Task: estimate the DFT-r2SCAN result for face-centered cubic Al (+0.8% biaxial strain in the (111) plane).
Answer: density of states within about 0.2 eV of the Fermi level 0.359 states/eV per atom, mean Fermi velocity 15.24 10⁵ m/s, Drude plasma energy (mean over directions) 12.35 eV, Drude plasma energy (in the basal plane) 12.40 eV, Drude plasma energy (along c) 12.24 eV and resistivity times mean free path, ρλ (mean over directions) 5.341 10⁻¹⁶ Ω m²
As measured, unstrained Al (Fm-3m) has a plasma energy of 14.76 eV (Drude parameter), a plasma energy of 12.5 eV (Drude fit to optical data), a plasma energy of 14.76 eV (Drude fit to measurements, epsilon infinity taken as 1) and a product of resistivity and mean free path of 7.6 10⁻¹⁶ Ω m² (single crystal, by Fuchs' model, residual resistivity against thickness).